First-principles data

| crystal | symmetry | case | functional | computed VBM–CBM gap [eV] | lab value |
|---|---|---|---|---|---|
| Sr2Ca2Sb2Se | I4/mmm | - | PBEsol0 | 1.90 | - |
| Ge2 Ni6 Si1(10-10) slab | P-62m | 5.6 Å film | optPBE-vdW | 0.00 | - |
| C18H12F3NO3 | P-1 | - | HSE06 | 3.60 | - |
| CuNbO3 | C2/m | +3% biaxial strain in the (100) plane, other dimensions held | DD-RSH-CAM | 3.10 | unstrained CuNbO3 (C2/m): band gap 1.89 eV (powder, diffuse reflectance) |
| C10H10O4S2 | P-1 | at 4 GPa | SCAN | 2.85 | - |
| Fr1 Rb1 Se4 | C2/m | - | SG4 | 0.00 | - |
| Cl6 Cu2 In1 Tl1 | R-3 | -2.25% uniaxial strain along [11-20] | evGW0@PBEsol | 3.27 | - |
| Ti3TaN | Pm-3m | - | MS0 | 0.00 | - |
| Ga2 Hg3 O6 | R-3c | - | r²SCAN+rVV10 | 2.16 | - |
| Li1 O2 Sc1 | R-3m | - | evGW@r²SCAN | 6.30 | - |
| B1 O5 P1 Pb1 | P3121 | at 6 GPa | LDA | 4.55 | - |
| Os7 Pt1 Re2 | P-6m2 | - | r2SCAN | 0.00 | - |